First-principles data

Formula & Space group & Case & Method & Remark & Result & measured \\
\hline
Rh2IrIn4 & R-3m & - & r2SCAN meta-GGA & - & electronic DOS at the Fermi energy 0.47 per eV per atom & - \\
SrMg2Ti2O7 & Cm & Cm order with 50% unlike pairs & TASK & - & calculated energy band gap 1.79 eV & - \\
LiPaN2 & I41/amd & - & r2SCAN shifted to the HSE06 gap + spin-orbit coupling & - & long-wavelength limit of the optical refractive index n_∞ 2.58; ε_inf 6.68; real part of the complex refractive index at 589 nm 2.76; long-wavelength Δn 0.045; birefringence at 589 nm 0.092; direct absorption edge (α = 1 μm⁻¹) 2.61 eV & - \\
anti-K2NiF4-type Ba4Bi2O(001) slab & - & Ba termination above Bi & r2SCAN+rVV10 & - & calculated band gap at the surface 0.36 eV & - \\
Li2Mo3S4 & P1 & - & r2SCAN meta-GGA & - & mean Bader charge on lithium atoms 0.89 e; mean Bader charge on molybdenum atoms 0.94 e; mean Bader charge on sulfur atoms -1.16 e & - \\
Ag2CdSiS4 & I-4 & temperature: 300 & Boltzmann equation in PET-MAD, on a structure that the potential relaxed and DFT didn't & - & κ_C/(κ_P + κ_C) at room temperature (phonon BTE, ML potential) 28.69 %; MLIP-BTE ratio of four-phonon to total scattering for heat-conducting modes at room temperature 30.5 %; phonon MFP at 50% of cumulative κ_L at room temperature from the Boltzmann transport equation with an MLIP 5.5 nm; lattice thermal conductivity along the a axis at room temperature from the Boltzmann transport equation with a machine learning interatomic potential 0.52 W m⁻¹ K⁻¹; lattice thermal conductivity along the b axis at room temperature from the Boltzmann transport equation with a machine-learning potential 0.52 W m⁻¹ K⁻¹; κ_L along c at room temperature (MLIP-BTE) 0.46 W m⁻¹ K⁻¹ & - \\
tetragonal AgGaS2 & - & - & the RPA on formation and cohesion (on r2SCAN's orbitals) & - & energy of formation from the elements within the RPA -0.64 eV per atom; RPA cohesive energy 3.38 eV per atom & formation enthalpy = -302.8 kJ/mol (298 K, EMF) \\
HgAs2 & Fmmm & - & DFT (PBEsol) & - & heat of formation 0.26 eV per atom & - \\
BaRhAl6 & P4/mmm & neutral Rh-on-Al antisite (next to 5 Al), 32-atom cell & HSE06 hybrid DFT & - & density of states within about 0.4 eV of the Fermi energy 0.373 states/eV per atom & - \\
TiAuZnIn & F-43m & - & DFT-LDA & - & V/N 16.6 A^3/atom & - \\
PbVAsO6 & P312 & (11-20) surface, 5.0 Å film & HSE06 hybrid DFT & - & CBM depth below vacuum 4.62 eV & - \\
La2Y3Co & P-1 & - & r2SCAN meta-GGA & - & max. atomic-sphere spin moment m_s 0.93 μ_B & - \\
GaP0.125As0.875/Ga0.9375In0.0625As interface grown on In0.0625Al0.9375As(001) & - & - & HSE06 + spin-orbit coupling & - & conduction band offset E_c(second layer) − E_c(first layer) -0.135 eV; valence band offset E_v(first layer) − E_v(second layer) -0.0189 eV; calculated bandgap of the first layer 1.29 eV; calculated bandgap of the second layer 1.14 eV & - \\
V2Fe3Ge2 & R3m & (01-15) surface, ending in V over Fe and Ge & r2SCAN meta-GGA & - & workfunction 4.22 eV & - \\
RbPrS2 & R-3m & - & r2SCAN+rVV10 & - & V/N 29.6 A^3/atom & volume = 29.44 Å³/atom (293 K, diffraction) \\
NbW2AlC2 & P6_3/mmc & - & DFT-LDA & doubtful: the average over energy may be far from the value at the Fermi level itself, and can even change the other way & density of states within about 0.4 eV of the Fermi energy 0.520 states/eV per atom & - \\
tetragonal Ba3SiO5 (110) on an α-B6O (01-12) substrate & - & - & r2SCAN+rVV10 with HSE06 band edges & - & valence band offset E_v(film) − E_v(substrate) -1.57 eV; conduction band offset E_c(film) − E_c(substrate) 0.56 eV & - \\
HfV2C2 & Immm & - & WC & - & V/N 11.9 A^3/atom & - \\
La4Rh3 & I-43d & dilute Pd solute & r2SCAN meta-GGA & it replaces Rh; with a chemical potential of -1.44 eV for the replaced atom & enthalpy of dissolution of the solute from its elemental form -1.61 eV & - \\
La4Ag2PbGa & R-3m & - & HSE06 hybrid DFT & - & calculated energy band gap 0.00 eV & - \\
cubic MnZrF6 & Fm-3m & (001) biaxial strain, ε = -1% & DFT (PBEsol) & - & maximum local spin moment 4.329 μ_B; E_strain 2.114 meV/atom; ⟨σ_∥⟩ (tension positive) -2.022 GPa & - \\
Ca3Ag2InAl6 & R-3m & - & r2SCAN meta-GGA & - & B_0 66 GPa & - \\
MoTlO4 & Cmmm & - & MS2 & doubtful: it includes the strain energy of another functional's geometry & heat of formation -1.43 eV per atom & - \\
LuRe2 & P6_3/mmc & - & r2SCAN meta-GGA & - & plasma frequency ω_p 4.09 eV; rms Fermi velocity ⟨v_F²⟩^(1/2) 4.15 ×10⁵ m/s; product of electrical resistivity ρ and carrier mean free path λ 13.3 ×10⁻¹⁶ Ω m²; ω_p,min 3.98 eV; maximum Drude plasma frequency 4.30 eV; resistivity–mean free path product along the best axis 11.7 ×10⁻¹⁶ Ω m² & - \\